First-principles data

Rb5LiNiSi2O8 [C2/c] (at 300 K) was studied in r²SCAN+U, where its median speed of heat-carrying phonons along the highest-κ direction equals 1.7 km s⁻¹ and its median lifetime of phonons carrying heat along the best-conducting direction equals 0.76 ps.
Pd2La2Ge [C2/c, no. 15] was studied in DFT-r2SCAN (remark: metallic, and in good metals electrons carry most of the heat), where its B/G equals 3.34, its longitudinal wave velocity equals 3.85 km s⁻¹, its transverse elastic wave velocity vt equals 1.78 km s⁻¹, its average speed of sound equals 2.01 km s⁻¹, its Debye temperature (ΘD) equals 211 K and its minimum phonon thermal conductivity equals 0.52 W/(m K).
BiYCl6 [C2, no. 5] was studied in DFT-HSE06, where its theoretical band-gap energy equals 5.06 eV.
Within DFT-r2SCAN, Fe13Mn3 [Amm2, no. 38] is found to have a smallest iron–iron separation d_min of 2.41 angstrom and a smallest manganese–manganese separation d_min of 2.49 angstrom.
NiFeCr [I4mm, no. 107] was studied in DFT-r2SCAN, where its volume-normalized absorption cross section of a small nanosphere in water (400–700 nm) equals 10 μm²/μm³ and its volume-normalized absorption cross section of a small nanosphere in water (700–1350 nm) equals 2.3 μm²/μm³.
Al3RhTb2 [P63/mmc, no. 194] was studied in DFT-r2SCAN, where its intrinsic resistivity at 300 K equals 57.4 uOhm cm.
Within r²SCAN+rVV10, YYbSe3 [Cmcm, no. 63] is found to have a nearest-neighbour bond length d(Yb–Se) of 2.74 angstrom and a nearest-neighbour bond length d(Y–Se) of 2.83 angstrom.
SnGa5Mg5 [P-6m2, no. 187] was studied in DFT-r2SCAN, where its N(EF) with SOC equals 0.29 per eV per atom.
SnPb2STe2 [P3m1, no. 156] (P = 6 GPa) was studied in DFT-PBEsol, where its lowest Γ-point phonon frequency excluding acoustic modes (imaginary reported as negative) equals 60.78 cm⁻¹.
a film of tetragonal AlInAs2(001) [zincblende (100)] on tetragonal BiOF(001) was studied in r²SCAN+rVV10, where its W_sep equals 0.46 J/m², its shortest interfacial contact distance equals 2.36 angstrom and its interfacial dipole equals 0.76 eV.
SbTe5 [P2/m] (+1% biaxial strain in the (001) plane) was studied in PET-OMAD-S (machine-learned potential), where its lowest Γ-point phonon frequency excluding acoustic modes (imaginary reported as negative) equals 24.87 cm⁻¹.
Experimentally, Nb6HI11 (Pna21) has a volume of 32.83 Å³/atom (diffraction). Within r²SCAN+rVV10, Nb6HI11 [Pccn] is found to have a volume of 33.2 Å³/atom.
YbHCl [P4/nmm, no. 129] was studied in r²SCAN shifted to the HSE06 gap, where its theoretical absorption onset energy minus bandgap equals 0.06 eV, its threshold energy for direct absorption of 10 per micrometer equals 3.45 eV, its direct-transition absorption coefficient α(589 nm) equals 0.00 per μm and its ideal solar conversion efficiency of a 0.5 micron thick PV cell without phonon-assisted absorption equals 9.7 %.
Mobile holes (h⁺) in HfBa4O6 [R-3c, no. 167] was studied in HSE06 + spin-orbit coupling, where its Seebeck coefficient at 300 K and a carrier concentration of 1e+18 cm⁻³ equals 538 uV/K, its Seebeck coefficient at 300 K and a carrier concentration of 1e+19 cm⁻³ equals 343 uV/K, its Seebeck coefficient at 300 K and a carrier concentration of 1e+20 cm⁻³ equals 168 uV/K and its Seebeck coefficient at 300 K and a carrier concentration of 1e+21 cm⁻³ equals 73 uV/K.
SnZn2In3 [P4/mmm, no. 123] was studied in DFT-r2SCAN, where its heat of formation equals 0.14 eV per atom.
Within DFT-r2SCAN, KMoO6P [Fddd, no. 70] is found to have a bulk modulus B of 43 GPa.
Within r²SCAN+rVV10, potassium hexabromoosmate [I4/mmm, no. 139] is found to have a ρ_calc of 4.64 g/cm^3.
ordered Mg0.5Cd0.25Zn0.25O [R3m, no. 160] was studied in r²SCAN+D4, where its theoretical minimum vertical band gap equals 2.143 eV.
CoTcCsP2 [I-4m2, no. 119] was studied in DFT-r2SCAN, where its volume equals 22.1 Å³/atom.
BeSiAsP [Cc, no. 9] was studied in DFT-r2SCAN, where its bulk modulus B equals 92 GPa.
Within r²SCAN+U, VCrO3 [R3c, no. 161] (temp. 600 K) is found to have a third-order anharmonic force in classically sampled thermal configurations as a percent of the harmonic force of 20, a % of heat-carrying phonon scattering from 4ph processes of 5 and a percentage of lattice thermal conductivity from wave-like tunnelling of 4.
Mobile holes (h⁺) in NbLa3O7 [Pnma, no. 62] was studied in HSE06 + spin-orbit coupling, where its Seebeck coefficient at 300 K and a carrier concentration of 1e+18 cm⁻³ equals 640 uV/K, its Seebeck coefficient at 300 K and a carrier concentration of 1e+19 cm⁻³ equals 442 uV/K, its Seebeck coefficient at 300 K and a carrier concentration of 1e+20 cm⁻³ equals 247 uV/K and its Seebeck coefficient at 300 K and a carrier concentration of 1e+21 cm⁻³ equals 81 uV/K.
Within r²SCAN shifted to the HSE06 gap, ordered In0.75Al1.25O3 [Ia-3d, no. 230] is found to have a refractive index n (λ → ∞) of 1.85, a high-frequency dielectric constant of 3.41, a 589 nm refractive index of 1.87, an Abbe's number of 42, a threshold energy for direct absorption of 1 per micrometer of 4.82 eV and a theoretical absorption onset energy minus bandgap of 0.61 eV.
Within HSE06+D3(BJ), InY2SbTe6 [Cm, no. 8] (in the Bi2InSbTe6 lattice) is found to have a theoretical minimum vertical band gap of 1.222 eV.